DFT results

Boltzmann equation in the hybrid HSE06 predicts that 4H-GaP (temperature: 300) has a mean lattice thermal conductivity in HSE06 at 300 K of 97.0 W/(m K), a lattice thermal conductivity in its worst direction at 300 K by the Boltzmann equation in HSE06 of 85.31 W/(m K), a ratio of the best direction's lattice thermal conductivity to the worst's at 300 K by the Boltzmann equation in HSE06 of 1.21, a mean width of the phonons, as a share of their frequency, at 300 K by the Boltzmann equation in HSE06 of 0.50 % and a share of the lattice thermal conductivity that is tunnelling between modes at 300 K by the Boltzmann equation in HSE06 of 0.00 %. In the lab, GaP (F-43m) shows a thermal conductivity of 77 W/(m K) (300 K, handbook value).